Simulation summary

cubic TiTa2Mo (space group Fm-3m)
functional: r²SCAN
volume: 17.0 Å³ per atom

cubic FeCr2S4 (space group Fd-3m), +1% uniaxial strain along [001]
functional: PBEsol
volume: 16.4 Å³ per atom
experiment: unstrained FeCr2S4 (Fd-3m): volume = 17.85 Å³/atom (diffraction)

orthorhombic Rb2MnV2O6Cl2 (space group Iba2)
functional: r2SCAN+U
volume: 19.3 Å³ per atom

tetragonal Na2ZnSiSe4 (space group I-4), at 4 GPa
functional: r²SCAN
volume: 22.6 Å³ per atom

orthorhombic Ca2FeAlO5 (space group Pnma)
functional: r2SCAN+U
volume: 11.6 Å³ per atom

Ce3RuSn6 (space group Cmcm)
functional: r²SCAN
volume: 26.8 Å³ per atom

Ba(BF4)3 (space group P63/m)
functional: r²SCAN
volume: 15.4 Å³ per atom

monoclinic AlIn3P3Sb (space group Pm), -2.4% uniaxial strain along [100]
functional: r2SCAN+SOC
volume: 26.2 Å³ per atom

monoclinic Pb4Zr3TiO12 (space group Pm)
functional: r²SCAN
volume: 14.2 Å³ per atom

MnWO3Cl2 (space group Cmcm)
functional: r2SCAN+U
volume: 18.1 Å³ per atom

rhombohedral MgTi4(PO4)6 (space group R-3)
functional: HSE06
volume: 12.5 Å³ per atom

rhombohedral KAcO2 (space group R-3m)
functional: r²SCAN
volume: 20.2 Å³ per atom

Hf2Zr2S7Se (space group P3m1)
functional: MACE-MPA-0+D3(BJ) (machine-learned potential)
volume: 22.2 Å³ per atom

cubic Li3Sb (space group Fm-3m)
functional: r²SCAN
volume: 17.5 Å³ per atom
experiment: volume = 17.75 Å³/atom (diffraction)

orthorhombic Rh2Al (space group Cmcm)
functional: r²SCAN
volume: 13.5 Å³ per atom

orthorhombic PrMn6Sn6 (space group Immm)
functional: r²SCAN
volume: 20.1 Å³ per atom

ZnAlBS4 (space group I-4)
functional: SevenNet-0 (machine-learned potential)
volume: 19.2 Å³ per atom

monoclinic Ga8B4AsPSb10 (space group Cm)
functional: r²SCAN
volume: 23.9 Å³ per atom

rhombohedral Y2AsO (space group R-3m)
functional: r²SCAN
volume: 18.9 Å³ per atom

Pr3EuAl4O12 (space group C2)
functional: r²SCAN
volume: 10.7 Å³ per atom

cubic ZrNbMoRu (space group F-43m)
functional: r²SCAN
volume: 16.9 Å³ per atom

ZnAl2O4 spinel (space group Fd-3m), -1% uniaxial strain along [110]
functional: r²SCAN
volume: 9.4 Å³ per atom
experiment: unstrained ZnAl2O4 (Fd-3m): volume = 9.46 Å³/atom (diffraction)

trigonal AlSiO3 (space group P-31m)
functional: r²SCAN
volume: 10.7 Å³ per atom

orthorhombic Zr3Co4Ge2Si2 (space group Immm)
functional: r2SCAN+rVV10
volume: 14.2 Å³ per atom

Hf8MnPd3 (space group P4/mmm)
functional: r²SCAN
volume: 19.4 Å³ per atom

tetragonal ZrIr5P (space group P4/mmm)
functional: PBEsol
volume: 14.8 Å³ per atom

SrCaMgF6 (space group P-31c)
functional: r²SCAN
volume: 15.2 Å³ per atom

tetragonal MgVRh (space group I4/mmm)
functional: r²SCAN
volume: 16.5 Å³ per atom

orthorhombic BaSr2SnCl8 (space group Pmmm)
functional: r2SCAN+rVV10
volume: 28.8 Å³ per atom

ScIr2In (space group Fm-3m)
functional: TM
volume: 16.4 Å³ per atom

tetragonal Rb2WBr2F4 (space group I4/mmm)
functional: r2SCAN+U+rVV10
volume: 22.8 Å³ per atom

Sr3MoO6 (space group P1)
functional: r²SCAN
volume: 14.2 Å³ per atom